Calculated properties

orthorhombic La2RhS in No. 63 was studied in r2SCAN+rVV10, where its reflectivity (450 nm) equals 43 %, its reflectivity (550 nm) equals 45 %, its reflectivity (633 nm) equals 47 % and its reflectivity (650 nm) equals 49 %.
Within DD-r2SCANH, cubic MgO2 in No. 205 ([001] axis strained uniaxially by +1.5%) is found to have a calculated Eg (direct) of 9.037 eV. In the lab, MgO2 (Pa-3) shows an optical gap of 4.41 eV (nanostructure, UV-Vis absorption).
vysotskite (PdS) was studied in r2SCAN+rVV10, where its magnetic moment equals 0.00 Bohr magnetons per atom.
monoclinic IrPSeS3 in No. 12 was studied in r2SCAN+rVV10, where its avg. Bader charge (Ir) equals 0.51 e, its avg. Bader charge (P) equals 1.15 e, its avg. Bader charge (Se) equals -0.14 e and its avg. Bader charge (S) equals -0.50 e.
BaCaS2 in P4/nmm was studied in r2SCAN + spin-orbit coupling, where its valence-band spin-splitting energy equals 0.00 meV, its VB spin-splitting coefficient α equals 0.00 eV Å, its CB spin splitting equals 0.00 meV and its k-linear conduction-band spin-splitting coefficient equals 0.00 eV Å.
monoclinic Ba3Bi2Se6 in No. 12 was studied in r2SCAN+rVV10 shifted to the HSE06 gap, where its refractive index at 589 nm at 19° to the c axis equals 3.15, its refractive index at 589 nm in a direction 22° from the a axis equals 3.35 and its refractive index nb at 589 nm equals 3.75.
tetragonal Ga4PAs2Sb in No. 82 was studied in SCAN (remark: doubtful: it includes the strain energy of another functional's geometry), where its E_form equals -0.31 eV atom⁻¹.
monoclinic ScAg3GaBi3 in No. 6 was studied in r2SCAN+rVV10, where its E_form equals -0.16 eV atom⁻¹.